Simulation summary

At the r²SCAN level, NiTi6Sb2 [P-62m] (remark: metallic, and in good metals electrons carry most of the heat) shows a K/G of 1.85, a vl of 5.81 km/s, a vt of 3.25 km/s, a mean sound velocity vm of 3.62 km/s, a Debye temperature of 416 K and a minimum lattice contribution to the thermal conductivity of 1.0 W/m-K. At the HSE level, W2BiSmO9 [Pnma] shows a volume of 14.2 Å3/atom. In experiments on it, the volume is 14.09 Å³/atom (293 K, diffraction). According to PBEsol+DMFT, SnNbS3Se [P3m1] (lattice fixed to that of NbPtS3Se) has a largest long-lived d-shell local moment in the paramagnetic state of 0.205 μ_B, a largest instantaneous d-shell magnetic moment of 1.696 μ_B and a quasiparticle mass enhancement 1/Z of 1.141. According to r2SCAN+rVV10, GaTe [R3m] (T = 300 K) has a lattice thermal conductivity κL of an individual 100 nm crystallite along the a axis of 8.1 W/m-K, a lattice thermal conductivity along the b axis within a single 100 nm grain of 8.1 W/m-K and a lattice thermal conductivity κL of an individual 100 nm crystallite along the c axis of 0.71 W/m-K. At the r²SCAN level, AlZn2PdSc4 [R-3m] shows a density of states at the Fermi level of 0.54 per eV per atom. According to MACE-MPA-0 (machine-learned potential), GaZnAu4Ce [I-4m2] has a Voigt–Reuss–Hill shear modulus of 15.00 GPa, a VRH Young's modulus of 42.81 GPa, a highest Gamma-point phonon wavenumber of the calculated cell of 188.0 cm^-1, a polycrystalline Poisson's ratio ν (Hill average) of 0.427, a speed of sound (longitudinal, polycrystalline) of 3.007 km/s and a S-wave velocity of the polycrystalline material of 1.072 km/s. At the r2SCAN+rVV10 level, Pd2Ba3P3 [Cmcm] shows a volume of 25.1 Å3/atom. At the r²SCAN level, La5Zr3N8 [R-3m] shows a 2p-projected electron count per N site in the occupied bands of 4.0 and an occupied N 2p band center relative to the Fermi level of -3.18 eV. At the PBEsol+DMFT level, Ga2RhHf6 [P-62m] shows a largest long-lived d-shell local moment in the paramagnetic state of 0.048 μ_B, a largest instantaneous d-shell magnetic moment of 1.243 μ_B and a quasiparticle mass enhancement 1/Z of 1.004. At the r2SCAN with HSE06 band edges level, interstitial O in CaB4O7 [Pmn21] (remark: further charges may be stable) shows a (0/+) defect level above the top of the valence band of 1.61 eV, a (0/+) defect level below the bottom of the conduction band of 6.98 eV, a (-/0) defect level above the top of the valence band of 4.15 eV, a (-/0) defect level below the bottom of the conduction band of 4.44 eV, a (2-/-) defect level above the top of the valence band of 4.47 eV and a (2-/-) defect level below the bottom of the conduction band of 4.12 eV. According to r²SCAN, Cr2AlLa2N5 [P-1] has a maximum local moment m_max of 2.29 μ_B and a μ0M of 0.00 T. At the r2SCAN with HSE06 band edges level, the N_S defect in ordered Cd0.75Zn0.25S [P-43m] (defect formation energy minimized over growth conditions) shows a formation energy (EF = Eg/2) of 2.88 eV.